Simulation summary

MnCo5 (#65) by r2SCAN meta-GGA => site moments (Mn) 3.32 μB
KLiPuS3 (#63) by r2SCAN meta-GGA => site moments (Pu) 4.02 μB
Tl2Ce2NpS6 (#12) by r²SCAN+rVV10 => site moments (Ce) 0.95 μB, site moments (Np) 3.00 μB
NiRh2Ir (#99) by r2SCAN meta-GGA => site moments (Ni) 0.50 μB, site moments (Ir) 0.07 μB
melilite-type Eu2MnSi2O7 by r²SCAN+U => site moments (Eu) 6.78 μB, site moments (Mn) -4.04 μB; vs experiment: ordered moment = 7.3 μB (for Eu, 3 K, neutron powder diffraction), ordered moment = 5 μB (for Mn, 3 K, neutron powder diffraction)
Li2CeCmMo4O16 (#81) by r²SCAN+U => site moments (Ce) 0.94 μB, site moments (Cm) 6.47 μB
Zr2TaFe (#99) by r2SCAN meta-GGA => site moments (Ta) -0.24 μB, site moments (Fe) 1.78 μB
MnFe3Sb2(PO4)6 (#1) by r²SCAN+U => site moments (Mn) -3.31 μB
V13Mn2 (#2) by r2SCAN meta-GGA => site moments (Mn) -0.86 μB
V5MnRu4 (#123) by r2SCAN meta-GGA => site moments (Mn) -2.54 μB
Ba4RhBi (#15) by r2SCAN meta-GGA => site moments (Rh) 0.06 μB
MnPaGe2O8 (#119) by r²SCAN+U => site moments (Mn) 3.69 μB
Ca2Ni3IrAs4 (#115) by r2SCAN meta-GGA => site moments (Ir) 0.21 μB
SrZnVF6 (P312) by r²SCAN+U => site moments (V) 2.28 μB
TiCrRhGa (#216) by r2SCAN meta-GGA => site moments (Ti) -0.09 μB, site moments (Cr) 3.36 μB, site moments (Rh) 0.35 μB, site moments (Ga) -0.05 μB
CsPdPuCl6 (#149) by r²SCAN+U => site moments (Pd) -1.25 μB, site moments (Pu) 4.70 μB, site moments (Cl) -0.11 μB
C20H30MnN16O4S2 (#2) by r²SCAN+rVV10 => site moments (Mn) 4.17 μB
LaFe5 (#191) by r2SCAN meta-GGA => site moments (La) -0.38 μB
KPuO2 (#166) by r2SCAN meta-GGA => site moments (Pu) 4.40 μB, site moments (O) -0.05 μB
Hf3NbZn8 (#156) by r2SCAN meta-GGA => site moments (Nb) 0.77 μB
MnAuInTe3 (#62) by r²SCAN+rVV10 => site moments (Mn) 4.13 μB
Sc6HfZr3 (P21/m) by r2SCAN meta-GGA => site moments (Hf) 0.13 μB
GdNiAl2 (#63) by r2SCAN meta-GGA => site moments (Gd) 7.10 μB, site moments (Ni) -0.06 μB
Fe7Si (#139) by r2SCAN meta-GGA => site moments (Si) -0.11 μB
Zr5Ga2Sn (I4/mcm) by r2SCAN meta-GGA => site moments (Ga) -0.04 μB, site moments (Sn) -0.07 μB
CsPuGeTe3 (#11) by r²SCAN+rVV10 => site moments (Pu) 4.95 μB
Rb2NbBr2Cl4 (#139) by r²SCAN+rVV10 => site moments (Nb) 0.63 μB
EuNbF6 (#166) by r2SCAN meta-GGA => site moments (Eu) 6.59 μB, site moments (Nb) 0.60 μB
Sc6CuIn2 (P-62m) by r2SCAN meta-GGA => site moments (In) -0.06 μB
PdIn5S8 (#216) by r2SCAN meta-GGA => site moments (Pd) 0.50 μB
GaTiF6 (#2) by r²SCAN+U => site moments (Ti) 0.72 μB
LaCo5P3 (#63) by r2SCAN meta-GGA => site moments (La) -0.07 μB